Ca4Au3Al in Pmm2 was studied in r²SCAN, where its shear modulus μ equals 18.2 GPa, its E equals 48.4 GPa, its Poisson's coefficient ν equals 0.33, its volumetric mass density equals 6.24 g/cm³, its B equals 45.5 GPa and its universal anisotropy index (5G_V/G_R + K_V/K_R − 6) equals 0.69. Within r²SCAN, Na4Li2SnO5 in I4mm is found to have a VB1–VB2 splitting of 0.30 eV. Ti₂NbVSi₄ in Pmmm was studied in MACE-MPA-0 (machine-learned potential), where its formation energy per atom equals -0.43 eV atom⁻¹. Within r²SCAN, Nb₂Mn₃Fe in P6₃/mmc is found to have an elastic stiffness constant C11 of 273 GPa, an elastic stiffness constant C12 of 80.5 GPa, an elastic stiffness constant C13 of 77.5 GPa, an elastic stiffness constant C33 of 245 GPa and an elastic stiffness constant C44 of 101 GPa. MnFe3P4 in Pm was studied in r²SCAN, where its Fermi-level DOS projected onto Mn 3d orbitals (per eV per Mn atom) equals 1.00, its Fermi-level DOS projected onto Fe 3d orbitals (per eV per Fe atom) equals 0.59 and its Fermi-level DOS projected onto P 3p orbitals (per eV per P atom) equals 0.088. C₆H₂₀Cl₂N₄O₄S in C2/c was studied in r2SCAN+rVV10, where its Cl quadrupolar coupling magnitude equals 70.2 MHz and its highest Cl NQR frequency equals 35.2 MHz. Within r²SCAN, CuNiFe2Cr8S16 in R3m is found to have an energy above the hull (EAH) of 0.0 meV atom⁻¹, a cohesive energy of 4.25 eV atom⁻¹ and a volumetric mass density of 3.98 g/cm³. Within r2SCAN+rVV10, Sr₃Ge₂Se₇(011) in P2₁/c is found to have a surface energy of 0.53 J/m2. Na₂CaUTe₄ in P2/m was studied in r2SCAN+rVV10, where its U atomic magnetic moment μ(U) equals 2.21 Bohr magnetons. Ca₂IrAuC in P4/mmm was studied in r²SCAN, where its avg. Bader charge (Ca) equals 1.45 e, its avg. Bader charge (Ir) equals -0.51 e, its avg. Bader charge (Au) equals -1.10 e and its avg. Bader charge (C) equals -1.28 e. Within r²SCAN, Ti₂V₂Ru in I4/mmm is found to have an optical reflectivity R at 450 nm of 57 %, an optical reflectivity R at 550 nm of 57 %, an optical reflectivity R at 633 nm of 56 % and an optical reflectivity R at 650 nm of 56 %. LiGaSiO4 in Pna21 was studied in r²SCAN (remark: signs depend on the cell's orientation), where its r33 equals 0.37 pm/V, its r23 equals 0.24 pm/V, its r13 equals 0.14 pm/V, its r42 equals -0.08 pm/V and its r51 equals 0.04 pm/V. Within r2SCAN+U+rVV10 shifted to the HSE06 gap, Cs₂TlCrBr₆ in Fm3̄m is found to have a refractive index in the long-wavelength limit of 2.08, a high-frequency dielectric constant ε_∞ of 4.33, a refractive index at a wavelength of 589 nm of 2.34, a threshold energy for direct absorption of 1 per micrometer of 2.55 eV, a calculated blueshift of the absorption onset from the bandgap of 0.00 eV and a threshold energy for direct absorption of 10 per micrometer of 2.64 eV. Within r²SCAN, Zr₅Si₂As in I4/mcm is found to have an interband part of Im ε(ω) at a photon energy of 3 eV of 14 and an interband part of Im ε(ω) at a photon energy of 5 eV of 12. Within HSE, RbCuCl₃(001) in C2/c (Rb termination above Cl, from the bulk band edges) is found to have a CBM depth below vacuum of 4.26 eV. SiSe2 in I-42d was studied in r²SCAN, where its volumetric mass density equals 3.897 g/cm³, its average nearest-neighbour interatomic distance equals 2.289 Å, its lattice parameter along the a axis equals 5.887 Å, its cell parameter along the c axis equals 9.148 Å and its average distance between Se and its 2 nearest neighbours equals 2.289 Å. As measured, SiSe2 (phase not stated) has a density of 3.665 g/cm³. La₂Zn₄Ga₃Al in P4̄m2 was studied in r²SCAN, where its Al quadrupolar coupling magnitude equals 9.58 MHz and its highest Al NQR frequency equals 2.87 MHz. Ga₃Al₂N₄P in R3m (+0.5% biaxial strain in the (10-10) plane) was studied in HSE12, where its volume equals 12.5 Å³ per atom. Cs₂CuNbTe₄ in C2 was studied in r²SCAN, where its magnetic moment per atom equals 0.00 μB per atom. Within r²SCAN, CuPdTe₂ in C2/m is found to have an interband part of Im ε(ω) at a photon energy of 3 eV of 6.0 and an interband part of Im ε(ω) at a photon energy of 5 eV of 7.6. Within r²SCAN, Ca₂Pd₄GaAl₃ in P4̄m2 (remark: metallic, and in good metals electrons carry most of the heat) is found to have a bulk/shear modulus ratio of 4.72, a v_l of 4.57 km/s, a speed of sound (transverse waves) of 1.86 km/s, an average speed of sound of 2.10 km/s, a T_D of 235 K and a minimum lattice contribution to the thermal conductivity of 0.65 W/m·K. AgAl₂ in P4/nmm was studied in r²SCAN, where its formation energy per atom equals -0.02 eV atom⁻¹. RbAuSiS₃ in C2/m was studied in r2SCAN+rVV10, where its m_h* along b equals 0.82 m0, its m* of holes at 13° from the a-axis equals 1.0 m0 and its effective mass of holes at 13° to the ab-plane normal equals 1.3 m0. Within r2SCAN+rVV10, Ta2WSe2S4 in P3m1 is found to have a Fermi-level DOS projected onto Ta 5d orbitals (per eV per Ta atom) of 1.23, a Fermi-level DOS projected onto W 5d orbitals (per eV per W atom) of 0.35, a Fermi-level DOS projected onto Se 4p orbitals (per eV per Se atom) of 0.056 and a Fermi-level DOS projected onto S 3p orbitals (per eV per S atom) of 0.17. P4/mmm Sr₂Nb₅O₉(001) deposited on P6/mmm NbB₂(101̄1) was studied in r2SCAN+rVV10, where its work of separation equals 1.59 J/m2, its minimum atom–atom distance between film and substrate equals 2.26 Å and its work function difference (Sr₂Nb₅O₉ minus NbB₂) equals -1.32 eV. YBC in C2/m was studied in r²SCAN, where its hyperbolic bandwidth equals 0.00 eV and its mean imaginary dielectric constant ε₂ due to interband transitions at wavelengths of 800 to 2500 nm equals 12. DyZn₅Al₃ in I4/mmm was studied in r²SCAN, where its volume equals 16.4 Å³ per atom. orthorhombic NdGaO₃ was studied in PBE+D3, where its volume equals 11.8 Å³ per atom. In the lab, NdGaO3 (Pnma) shows a volume of 11.44 Å³/atom (diffraction). Within r2SCAN+rVV10 with HSE06 band edges, a film of P2₁/c Ba₃P₁₄(010) on Fm3̄m ScN(100) is found to have a VBM of Ba₃P₁₄ relative to ScN of -0.892 eV and a CBM of Ba₃P₁₄ relative to ScN of 0.620 eV. Electron transport in MgZnGe₂O₆ in C2/c was studied in r2SCAN+SOC, where its thermopower S with 1e+18 carriers/cm³ at 300 K equals -354 uV/K, its thermopower S with 1e+19 carriers/cm³ at 300 K equals -169 uV/K and its thermopower S with 1e+20 carriers/cm³ at 300 K equals -48 uV/K. V₃CoIr₂ in C2/m was studied in MACE-MPA-0 (machine-learned potential), where its volume equals 13.2 Å³ per atom. Ca₂Ir₂O₇ in Fd3̄m was studied in r²SCAN, where its formation energy per atom equals -1.80 eV atom⁻¹.